Simulation summary

Task: estimate the DFT (r2SCAN) result for LaAgSbO in No. 129.
Answer: spectral extent of optical hyperbolicity 0.81 eV and average interband dielectric loss factor ε″ over the 800–2500 nm band 9.1

Q: What does r²SCAN+rVV10 give for Pt<sub>2</sub>SnBi<sub>3</sub> in No. 6?
A: The plasma frequency ω<sub>p</sub> is 4.38 eV, the root-mean-square Fermi velocity is 8.26 ×10⁵ m/s, the λ × ρ<sub>0</sub> is 21.9 ×10⁻¹⁶ Ω m², the ω<sub>p</sub>,min is 3.32 eV, the Drude plasma energy (maximum over directions) is 5.06 eV and the figure of merit ρλ along the optimal transport axis is 15.9 ×10⁻¹⁶ Ω m².

Q: What does DFT (r2SCAN) give for He<sub>i</sub><sup>0</sup> in K<sub>3</sub>Cu<sub>3</sub>P<sub>2</sub> in No. 166 (32-atom supercell, elemental reference states)?
A: The E<sub>form</sub> is 0.74 eV.

Task: estimate the DFT (r2SCAN) result for La<sub>5</sub>Rh<sub>2</sub>Sb in No. 140.
Answer: average atomic basin volume of lanthanum from Bader analysis 26.1 Å³, average atomic basin volume of rhodium from Bader analysis 29.8 Å³ and average atomic basin volume of antimony from Bader analysis 41.7 Å³

Task: estimate the HISS+SOC result for La4IrRh3Au2 in Cm (+0.75% uniaxial strain along [100]).
Answer: calculated energy gap 0.00 eV

Q: What does DFT (r2SCAN) give for HfIrAl in No. 63?
A: The calculated energy gap is 0.00 eV.

Task: estimate the DFT (r2SCAN) result for Y<sub>2</sub>Ag<sub>2</sub>Se<sub>3</sub>S in No. 8.
Answer: elastic constant C<sub>11</sub> 116 GPa, elastic constant C<sub>12</sub> 29.8 GPa, elastic constant C<sub>13</sub> 43.1 GPa, elastic constant C<sub>22</sub> 115 GPa, elastic constant C<sub>23</sub> 47.0 GPa and elastic constant C<sub>33</sub> 86.5 GPa

Task: estimate the DFT (r2SCAN) result for YRhIn in No. 189.
Answer: average interband dielectric loss factor ε″ over the 800–2500 nm band 45

Q: What does r²SCAN+rVV10 give for the YBiTe(110) surface in No. 129?
A: The WF is 4.04 eV.

Task: estimate the r²SCAN+rVV10 with HSE06 band edges result for V<sub>As</sub> in MgCdGe<sub>2</sub>As<sub>4</sub> in No. 82 (under the most favorable growth conditions for the defect).
Answer: formation energy ΔE<sub>f</sub> with the Fermi level at the center of the bandgap 1.98 eV

Task: estimate the r²SCAN+U+rVV10 result for Sr<sub>2</sub>FeO<sub>3</sub>Br in No. 129.
Answer: volume 16.7 Å^3/atom
As measured, it has a volume of 16.72 Å³/atom (diffraction).

Q: What does hybrid DFT (HSE06) give for P<sub>N</sub> (site 1 of 4) in Sr<sub>2</sub>TaN<sub>3</sub> in No. 15 (1 in every 12 substituted) (remark: doubtful)?
A: The ΔE<sub>sub</sub> is 1.00 eV.

Q: What does DFT (r2SCAN) give for the MgPd<sub>8</sub>Sb<sub>2</sub>(123) surface in No. 71?
A: The WF is 4.66 eV.

Q: What does HSE06+SOC give for the Si<sub>1−x</sub>Ge<sub>x</sub> (x = 0.1875)–Si<sub>0.9375</sub>Ge<sub>0.03125</sub>Sn<sub>0.03125</sub> heterointerface (substrate: Si(001))?
A: The conduction-band edge of Si<sub>0.9375</sub>Ge<sub>0.03125</sub>Sn<sub>0.03125</sub> above that of Si<sub>0.8125</sub>Ge<sub>0.1875</sub> is -0.058 eV, the valence-band edge of Si<sub>0.8125</sub>Ge<sub>0.1875</sub> above that of Si<sub>0.9375</sub>Ge<sub>0.03125</sub>Sn<sub>0.03125</sub> is 0.026 eV, the calculated energy gap of Si<sub>0.8125</sub>Ge<sub>0.1875</sub> is 0.980 eV and the calculated energy gap of Si<sub>0.9375</sub>Ge<sub>0.03125</sub>Sn<sub>0.03125</sub> is 0.948 eV.

Q: What does r²SCAN+rVV10 give for amorphous Si91Sr9 oxynitride with 60% N (remark: a learned potential made the glass)?
A: The constant-volume specific heat (harmonic approximation, 100 K) is 0.196 J g⁻¹ K⁻¹, the constant-volume specific heat (harmonic approximation, 150 K) is 0.332 J g⁻¹ K⁻¹, the constant-volume specific heat (harmonic approximation, 200 K) is 0.454 J g⁻¹ K⁻¹, the constant-volume specific heat (harmonic approximation, 250 K) is 0.560 J g⁻¹ K⁻¹, the constant-volume specific heat (harmonic approximation, 300 K) is 0.649 J g⁻¹ K⁻¹ and the constant-volume specific heat (harmonic approximation, 400 K) is 0.784 J g⁻¹ K⁻¹.

Q: What does r²SCAN+rVV10 give for RuRhSb<sub>6</sub> in No. 12?
A: The plasma frequency ω<sub>p</sub> is 1.77 eV, the root-mean-square Fermi velocity is 2.65 ×10⁵ m/s, the λ × ρ<sub>0</sub> is 48.4 ×10⁻¹⁶ Ω m², the ω<sub>p</sub>,min is 1.70 eV, the Drude plasma energy (maximum over directions) is 1.85 eV and the figure of merit ρλ along the optimal transport axis is 44.4 ×10⁻¹⁶ Ω m².